Formula	Symmetry	System	Functional	Remark	Formation enthalpy [eV atom⁻¹]	measured
BrF₂N₃Sr₆	P3̄m1, trigonal	-	r2SCAN	-	-1.88	-
C15 Fe₂Gd	Fd3̄m, cubic	-	RPBE	-	-0.06	formation enthalpy -35 kJ/mol (at 298 K, by solution calorimetry)
FeHfZn₂	Cmcm, orthorhombic	-	r2SCAN	-	-0.05	-
Zr6RuN	P-1	-	r2SCAN	-	-0.64	-
C₁₆H₁₂N₂O₄S	P1̄, triclinic	-	r2SCAN+rVV10	-	-0.19	-
HfZrBiSb	P-6m2	-	r2SCAN+rVV10	-	-0.51	-
GaPSZn	R3m, rhombohedral	-	r2SCAN	-	-0.73	-
As₂Ba	Pc, monoclinic	-	r2SCAN	-	-0.98	-
PdTiF6	R-3	-	r2SCAN	-	-2.83	-
BiBr₆NaPb	P3̄1c, trigonal	-	r2SCAN+rVV10	-	-1.09	-
Zr2TiIn2	C2/m	-	r2SCAN	-	-0.28	-
Au₂Mn₃Pd₃	Cmmm, orthorhombic	-	r2SCAN	-	-0.44	-
AgGa₂Zr	P4/mmm, tetragonal	-	MACE-MPA-0 (machine-learned potential)	-	-0.41	-
CrNbRuZn	F4̄3m, cubic	-	r2SCAN	-	-0.21	-
Au₂Tm	I4/mmm, tetragonal	-	rev-vdW-DF2	-	-0.94	-
CdZnSe2	P-4m2	-	HSEsol	-	-0.78	-
Cu₄GaGe	Imma, orthorhombic	-	r2SCAN	-	0.00	-
bcc technetium	-	no spin	r2SCAN+rVV10	-	0.23	-
Ir2ZrSi	Cmcm	-	r2SCAN	-	-1.01	-
Hf2VPt	Fm-3m	-	r2SCAN	-	-0.52	-
RbIrBiO6	P312	-	PBEsol	doubtful	-0.98	-
Ag₃Br₈CdNa₃	R3̄m, rhombohedral	-	r2SCAN+rVV10	-	-1.09	-
ordered Ag₂Te₀.₅Se₀.₅	C2/c, monoclinic	-	r2SCAN	-	-0.07	-
ordered Sr₁.₅Ca₀.₅Zn	P4/mmm, tetragonal	-	r2SCAN+SOC	-	-0.12	-
CaTi2Pt2	I4/mmm	-	PET-OMat-S (machine-learned potential)	-	-0.81	-
Al₃As₄Ga₄P₃	Imm2, orthorhombic	-	TM	doubtful: it includes the strain energy of another functional's geometry	-0.37	-
C₆H₁₀INPbS₂	P1̄, triclinic	-	LDA	doubtful: it includes the strain energy of another functional's geometry	-0.26	-
Ta3CAs	Cmcm	-	r2SCAN	-	-0.56	-
AsCaMgSbSr	Cmc2₁, orthorhombic	-	r2SCAN+rVV10	-	-1.20	-
O₅Sc₂Tc	C2/c, monoclinic	-	r2SCAN	-	-2.97	-
barium digermanate	Cmce, orthorhombic	-	HSE06	-	-2.09	-
CeNi	Cmcm, orthorhombic	-	r2SCAN	-	-0.26	formation enthalpy -60.6 kJ/mol (CrB type)